Ytterbium has no positive electron affinity: its atomic anion is unbound.

What is the electron affinity of magnesium? It is zero or negative, since the atom doesn't bind an extra electron.

The element strontium has an electron affinity of 5.0 kJ/mol.

The electron affinity of phosphorus is 72 kJ/mol.

The electron affinity of chromium is 65 kJ/mol.

Tables give the electron affinity of copper as 119 kJ/mol.